Calculated properties

At the DFT-PBEsol level, magnesium scandium sulfide thiospinel shows a total (electronic + ionic) dielectric constant of 15.6.
When NaBF4 (phase not stated) is measured, the density is 2.47 g/cm³ (298 K, orthorhombic crystals). According to DFT-r2SCAN, sodium fluoborate (NaBF4) (space group I-4, #82) has a ρ of 1.39 g cm⁻³, an E_hull (compound itself excluded from the hull) of 65 meV per atom and a crystal binding energy relative to isolated atoms of 4.91 eV atom⁻¹.
At the GW (G0W0 from PBE) level, AlBAs2 (space group P-4m2, #115) (external pressure of 4 GPa) shows a calculated energy gap of 1.13 eV.
As measured, CsCaCl3 (Pm-3m) has a refractive index of 1.603 (at 589 nm). At the r2SCAN, of the electrons alone, at long wavelengths level, cubic caesium calcium chloride shows an optical anisotropy Δn of 0.000 and an optical refractive index of 1.632.
At the r2SCAN+rVV10 level, Bi2GaTe2Br5 (space group P-1) shows a magnetic moment per atom of 0.00 Bohr magnetons per atom.
Measurements on HfTiO4 (Pbcn) find a density of 7.21 g/cm³. At the DFT-r2SCAN level, hafnium titanate (HfTiO4) (space group I41/amd, #141) shows a ρ of 6.662 g cm⁻³, a mean nearest-neighbor separation of 1.848 Å, a lattice constant a of 6.735 Å, a c of 6.382 Å and an average Ti-site bond length (4 nearest neighbors) of 1.801 Å.
According to DFT-r2SCAN, the potassium copper niobium sulfide K2CuNbS4 (space group Fddd, #70) has a ρ of 2.85 g cm⁻³, an E_hull (compound itself excluded from the hull) of 7 meV per atom and a crystal binding energy relative to isolated atoms of 4.21 eV atom⁻¹.
According to r2SCAN+rVV10, rhombohedral bismuth iodide has an area-normalized exfoliation energy of 11.8 meV/Å^2.
According to r2SCAN+rVV10, TlTaSe2 (space group P-6m2) has a magnetic moment per atom of 0.00 Bohr magnetons per atom.
At the r2SCAN+rVV10 level, the yttrium phosphide Y4P3 (space group I4/mmm, #139) shows a ρ of 4.25 g cm⁻³, an E_hull (compound itself excluded from the hull) of 44 meV per atom, a crystal binding energy relative to isolated atoms of 5.58 eV atom⁻¹ and a total density of states (TDOS) at E_F of 0.35 per eV per atom.
According to DFT-PBEsol, NiAs-type platinum monobismuthide (space group P63/mmc, #194) (remark: without LO-TO splitting) has a highest optical phonon frequency at Γ of 172 cm-1.
At the optB86b-vdW level, Tl3SbSe3 (space group R3m) shows a ρ of 7.36 g cm⁻³ and an E_hull (compound itself excluded from the hull) of 130 meV per atom.
At the DFT (LDA) level, B2 RuGa (space group Pm-3m) (+2% biaxial strain in the (110) plane) shows a lowest q = 0 optical phonon frequency ν_opt (minus sign if imaginary) of 190.4 cm-1.
At the PET-OMat-S+D3(BJ) (machine-learned potential) level, a freestanding sheet of AsGaSe2Te (space group Cm, #8) (layer count 1) shows an energy of cleavage of 0.41 J/m^2.
At the DFT-r2SCAN level, the sodium chromium titanium oxide NaCrTiO4 (space group Pmma, #51) shows a mean atomic volume of 11.9 Å^3/atom.
At the r2SCAN+U, with Eu²⁺ and U = 5 eV level, the europium gallium fluoride EuGaF5 (space group P21, #4) shows a position of the lowest unoccupied 4f level (r2SCAN+U) of 15.0 eV and a highest filled 4f level in r2SCAN+U of 4.1 eV.
At the DFT-PBE level, CsBaNbSe4 (space group P21) shows an enthalpy of formation of -1.35 eV atom⁻¹.
According to DFT-r2SCAN, CoWN2 (space group R3m) has an enthalpy of formation of -0.30 eV atom⁻¹.
According to DFT-PBEsol, the Ca-Mg-Al compound Ca2MgAl3 (space group R-3m, #166) has an electron-phonon resistivity at 300 K of 12.7 μΩ·cm.
According to DFT-HSE06, the sodium magnesium ruthenium hydride Na2MgRuH6 (space group Fm-3m, #225) has a calculated energy gap of 2.71 eV.
According to LAK, SnGe5N8 (space group Pm, #6) has a calculated E_g^dir of 2.430 eV.
According to DFT-PBE, the (010) surface of BaSi (space group Cmcm) has an electron work function of 1.64 eV.
According to DFT-HSE06, rock-salt barium polonide has a calculated minimum direct band gap of 2.59 eV.
According to DFT-r2SCAN, the cesium zinc antimonide CsZnSb (space group P63/mmc, #194) has a ρ of 4.85 g cm⁻³ and a crystal binding energy relative to isolated atoms of 2.08 eV atom⁻¹.
According to r2SCAN0, the potassium magnesium beryllium fluoride KMgBe3F9 (space group P-6c2, #188) has a magnetic moment per atom of 0.00 Bohr magnetons per atom.
As measured, unstrained CsAu (Pm-3m) has a volume of 38.71 Å³/atom (diffraction). According to RPBE+D3, caesium auride (CsAu) (space group Pm-3m, #221) (-2.4% (110) biaxial strain) has a mean atomic volume of 44.8 Å^3/atom.
According to DFT-PBEsol, the Ti-W-Ru-Ir compound TiWRuIr (space group P4mm, #99) has an average DOS within approximately ±0.2 eV of the Fermi level of 0.958 states/eV per atom, an average band velocity magnitude at E_F of 2.823 10⁵ m/s, a VRH shear modulus G of 81.23 GPa, a Young's modulus (Voigt–Reuss–Hill average) of 219.8 GPa, a C11 of 337.1 GPa and a C12 of 187.8 GPa.
According to DFT-r2SCAN, the promethium silver tin sulfide Pm3AgSnS7 (space group P63, #173) has a ρ of 5.38 g cm⁻³ and an E_hull (compound itself excluded from the hull) of -2 meV per atom.
According to DFT-PBE, beta-AgLi (space group Pm-3m, #221) has an incompressibility of 42 GPa.
According to DFT-r2SCAN, EuHF (space group Pnma, #62) has a maximum local magnetic moment of 6.70 μ_B, a volume magnetization μ_0M of 1.84 T and an energy by which FM order is favored over the best competing order of 6 meV per magnetic atom.
As measured, HgReO4 (phase not stated) has a density of 7.23 g/cm³. According to r2SCAN+rVV10, mercurous perrhenate (HgReO4) (space group P-1, #2) has a ρ of 7.54 g cm⁻³ and a crystal binding energy relative to isolated atoms of 4.78 eV atom⁻¹.
According to DFT-r2SCAN, the titanium aluminum carbide Ti5Al2C3 (space group R-3m, #166) has a width of the energy window where the principal components of Re ε differ in sign of 0.00 eV, a chroma √(a*² + b*²) of 2, a L* of 73, a CIELAB a* of 2, a b* component in CIE L*a*b* color space of -2 and a lowest principal plasma energy of 1.57 eV.